Formula, Symmetry, System, Method, Cell volume per atom [Å³ per atom], measured
La2Mg2Sb2P, I4/mmm, -, HSE06, 27.7, -
zircon-type neodymium orthovanadate, -, -, r2SCAN, 14.5, volume 14.39 Å³/atom (diffraction)
Mo14TiHf, Cmmm, -, r2SCAN, 15.9, -
NiMn2Fe3, C2/m, 9 GPa, PBEsol, 9.8, -
PdHgRb2Cl6, I4/mmm, -, r²SCAN+rVV10, 27.8, -
tetragonal double perovskite WCaSr2O6, -, -, r2SCAN, 13.8, "WCaSr2O6 (P21/c): volume 13.84 Å³/atom (293 K, diffraction)"
C12H14N2O7S, P-1, -, r²SCAN+rVV10, 9.2, -
beta-ruthenium tetraphosphide, -, -, SCAN, 15.4, volume 15.44 Å³/atom (diffraction)
Ge3Cl5F, Cm, -, r²SCAN+rVV10, 25.9, -
wolframite-type GaTaO4, P2/c, -1.2% biaxial strain in the (001) plane, B3LYP, 10.7, -
CdZnAg4Si2S4Se4, P1, -, MACE-MPA-0 (machine-learned potential), 24.0, -
CdPb2S2Se, P1, -, LDA, 24.5, -
S12A7 (Sr12Al14O33), I-4, -, HSE06, 15.8, -
cadmium(II) sulfide (CdS), R3m, -, vdW-DF-cx, 25.1, CdS (F-43m): volume 24.81 Å³/atom (diffraction)
ZnSbAs, P3m1, -, MS0, 21.0, -
Ti2YN3, I4/mmm, biaxially strained by -1% in the (001) plane, PBEsol, 10.8, -